- PrOCl (PbFCl type, P4/nmm, Z = 2, 298 K): volume of the conventional unit cell (experimental) 111.6 Å³, or 18.60 Å³ per atom
- CePt2In7 (I4/mmm, Z = 2): volume of the conventional unit cell (experimental) 457.5 Å³, or 22.87 Å³ per atom
- C6H14O5 (C2, 50 atoms per cell, 296 K, diffraction): volume of the conventional unit cell (experimental) 395.9 Å³, or 7.92 Å³ per atom
- Ba3NiRu2O9 (P63/mmc, Z = 2, 5 K, neutron powder diffraction): volume of the conventional unit cell (experimental) 399.2 Å³, or 13.31 Å³ per atom
- CuB2O4 (tetragonal, I-42d, Z = 12): volume of the conventional unit cell (experimental) 741.2 Å³, or 8.82 Å³ per atom
- ThMg2 (Fd-3m, 24 atoms per cell, diffraction): volume of the conventional unit cell (experimental) 629.4 Å³, or 26.23 Å³ per atom
- K3Cu2F7 (I4/mmm, 24 atoms per cell, diffraction): volume of the conventional unit cell (experimental) 354.4 Å³, or 14.77 Å³ per atom
- UIr2Si2 (CaBe2Ge2 type, P4/nmm, 10 atoms per cell): volume of the conventional unit cell (experimental) 164.2 Å³, or 16.42 Å³ per atom